tantalum dioxyfluoride (P3_121) / r2SCAN meta-GGA / volume 15.0 Å³/atom
indium(III) iodide (Pmmn) / r2SCAN+rVV10 / volume 43.2 Å³/atom
tin diselenide (P4_2/nmc) / r2SCAN+rVV10 / volume 29.3 Å³/atom; vs experimental value: SnSe2 (P-3m1): volume = 25.74 Å³/atom (diffraction)
RbTaB6O12 (R-3) / r2SCAN+rVV10 / volume 11.9 Å³/atom
SrAg5 (P6/mmm) / DFT (PBE) / volume 22.3 Å³/atom; vs experimental value: volume = 21.47 Å³/atom (diffraction)
cadmium silicon arsenide (Pna2_1) / r2SCAN+rVV10 / volume 23.7 Å³/atom
Re5Os3Pd4 (R3m), non-spin-polarized / r2SCAN meta-GGA / volume 14.5 Å³/atom
NpPd2 (Fd-3m) / DFT (PBE) / volume 18.8 Å³/atom